We ran PBE+D4 on GaBAs2 (R3m, #160) and found that its enthalpy of formation is 0.05 eV atom⁻¹.
When Ge2S3 (C2/c, #15) is calculated with r2SCAN+rVV10, the enthalpy of formation is -0.25 eV atom⁻¹.
We ran HSEsol on La3SbSe3 (C2) and found that its enthalpy of formation is -2.09 eV atom⁻¹.
We ran DFT-PBEsol on Sn2CuAu (P-3m1, #164) and found that its enthalpy of formation is -0.16 eV atom⁻¹.
Experiment gives SnPt3 (Pm-3m) a formation enthalpy of -0.52 eV per atom (at 298 K, by direct calorimetry). We ran DFT-r2SCAN on Cu3Au-type SnPt3 (remark: doubtful: it includes the strain energy of another functional's geometry) and found that its enthalpy of formation is -0.40 eV atom⁻¹.
We ran DFT-HSE06 on Lu2(BO3)F3 (R32) and found that its enthalpy of formation is -3.64 eV atom⁻¹.
We ran DFT-r2SCAN on KB2PO6 (Cc) and found that its enthalpy of formation is -2.49 eV atom⁻¹.
When Nb4CuGe (I422) is calculated with DFT-r2SCAN, the enthalpy of formation is -0.25 eV atom⁻¹.
When ScYGaN3 (P3m1) is calculated with DFT-PBEsol, the enthalpy of formation is -1.30 eV atom⁻¹.
We ran r2SCAN+D4 on Ta2O3(C2O4)2 (Cmmm) and found that its enthalpy of formation is -1.89 eV atom⁻¹.
We ran r2SCAN+rVV10 on PbMn2V2O8(OH)2 (C2/m) and found that its enthalpy of formation is -2.08 eV atom⁻¹.
When ZnYNaSe3 (R3m, #160) is calculated with r2SCAN+rVV10, the enthalpy of formation is -1.56 eV atom⁻¹.
We ran r2SCAN+rVV10 on RbCu3Cl4 (C2) and found that its enthalpy of formation is -1.02 eV atom⁻¹.
We ran r2SCAN+rVV10 on Rh3SBr7 (P3m1, #156) and found that its enthalpy of formation is -0.55 eV atom⁻¹.
When Ni4Ba3P4H2 (I4/mmm, #139) is calculated with DFT-r2SCAN, the enthalpy of formation is -0.69 eV atom⁻¹.
When NbTiN2 (P-6m2, #187) is calculated with PET-OMAD-S (machine-learned potential), the enthalpy of formation is -1.52 eV atom⁻¹.